{"formula": "monoclinic ZrO2", "sg": "P21/c", "experiment": "highest zone-centre phonon = 757 cm⁻¹ (monoclinic, highest Raman-active mode, Raman spectroscopy)", "xc": "PET-OMAD-S (machine-learned potential)", "remark": "without LO-TO splitting", "highest zone-center phonon frequency [cm⁻¹]": 725}
{"formula": "ScLiGe", "sg": "P63mc", "xc": "SevenNet-l3i5 (machine-learned potential)", "remark": "doubtful; without LO-TO splitting", "highest zone-center phonon frequency [cm⁻¹]": 447}
{"formula": "TiVC2", "sg": "P4/mmm", "xc": "PBEsol", "remark": "without LO-TO splitting", "highest zone-center phonon frequency [cm⁻¹]": 692}
{"formula": "rock-salt YSb", "case": "lattice fixed to that of LaSb", "xc": "RPBE", "remark": "without LO-TO splitting", "highest zone-center phonon frequency [cm⁻¹]": 99}
{"formula": "C15 HfW2", "sg": "Fd-3m", "xc": "PET-OMAD-S (machine-learned potential)", "remark": "without LO-TO splitting", "highest zone-center phonon frequency [cm⁻¹]": 272}
{"formula": "ordered Ge0.5Si0.5C", "sg": "P-4m2", "xc": "PET-OMAD-S (machine-learned potential)", "remark": "without LO-TO splitting", "highest zone-center phonon frequency [cm⁻¹]": 778}
{"formula": "ordered Sn0.125Si0.875", "sg": "P3m1", "xc": "PBEsol", "remark": "without LO-TO splitting", "highest zone-center phonon frequency [cm⁻¹]": 483}
{"formula": "chalcopyrite CuGaTe2", "xc": "PET-OMAD-S (machine-learned potential)", "remark": "without LO-TO splitting", "highest zone-center phonon frequency [cm⁻¹]": 201}
{"formula": "tetragonal Pt2Si", "case": "at 3 GPa", "xc": "RPBE", "remark": "without LO-TO splitting", "highest zone-center phonon frequency [cm⁻¹]": 326}
{"formula": "AlBPSb", "sg": "P3m1", "xc": "MACE-MPA-0 (machine-learned potential)", "remark": "without LO-TO splitting", "highest zone-center phonon frequency [cm⁻¹]": 452}
{"formula": "NaTlO2", "sg": "R-3m", "case": "at 4.5 GPa", "xc": "PBEsol", "remark": "without LO-TO splitting", "highest zone-center phonon frequency [cm⁻¹]": 441}
{"formula": "GaAlSb2", "sg": "P-4m2", "xc": "PBEsol", "remark": "without LO-TO splitting", "highest zone-center phonon frequency [cm⁻¹]": 325}
{"formula": "AuGaCl4", "sg": "Cmcm", "xc": "r²SCAN+rVV10", "remark": "without LO-TO splitting", "highest zone-center phonon frequency [cm⁻¹]": 408}
{"formula": "Al2NP", "sg": "P-4m2", "xc": "LDA", "remark": "without LO-TO splitting", "highest zone-center phonon frequency [cm⁻¹]": 546}
{"formula": "NaBiSe2", "sg": "R-3m", "xc": "r2SCAN", "remark": "without LO-TO splitting", "highest zone-center phonon frequency [cm⁻¹]": 169}
{"formula": "3C-SiC", "sg": "F-43m", "case": "-3% uniaxial strain parallel to [001]", "experiment": "unstrained SiC (3C (zinc blende), F-43m): highest zone-centre phonon = 797.5 cm⁻¹ (292 K, FTIR reflectance)", "xc": "PBEsol", "remark": "without LO-TO splitting", "highest zone-center phonon frequency [cm⁻¹]": 802}
{"formula": "RuIrCuPt", "sg": "P4mm", "xc": "PBEsol", "remark": "without LO-TO splitting", "highest zone-center phonon frequency [cm⁻¹]": 258}
{"formula": "W3Ta", "sg": "P42/mmc", "xc": "MACE-MPA-0 (machine-learned potential)", "remark": "without LO-TO splitting", "highest zone-center phonon frequency [cm⁻¹]": 177}
{"formula": "cubic KTaO3", "case": "biaxially strained by +2% in the (001) plane", "experiment": "unstrained KTaO3 (cubic perovskite, Pm-3m): highest zone-centre phonon = 838 cm⁻¹ (232 K, infrared reflectance)", "xc": "PBEsol", "remark": "without LO-TO splitting", "highest zone-center phonon frequency [cm⁻¹]": 535}
{"formula": "Na2W2O7", "sg": "Cmce", "xc": "r2SCAN", "remark": "without LO-TO splitting", "highest zone-center phonon frequency [cm⁻¹]": 985}
{"formula": "rock-salt RbBr", "sg": "Fm-3m", "case": "at 1.5 GPa", "experiment": "RbBr (Fm-3m): highest zone-centre phonon = 88 cm⁻¹ (film, far-infrared transmission)", "xc": "PBE", "remark": "without LO-TO splitting", "highest zone-center phonon frequency [cm⁻¹]": 97}
{"formula": "wurtzite ZnO", "sg": "P63mc", "case": "+1.5% uniaxial strain parallel to [0001]", "experiment": "ZnO (P63mc): highest zone-centre phonon = 552 cm⁻¹ (the silent B1 mode, at 10 K, by inelastic neutron scattering, on a single crystal)", "xc": "WC", "remark": "without LO-TO splitting", "highest zone-center phonon frequency [cm⁻¹]": 552}
{"formula": "K2PdC2", "sg": "P-3m1", "experiment": "highest zone-centre phonon = 1850 cm⁻¹ (powder, Raman)", "xc": "PBEsol", "remark": "without LO-TO splitting", "highest zone-center phonon frequency [cm⁻¹]": 1828}
{"formula": "K2HgO2", "sg": "I4/mmm", "xc": "r²SCAN+rVV10", "remark": "without LO-TO splitting", "highest zone-center phonon frequency [cm⁻¹]": 626}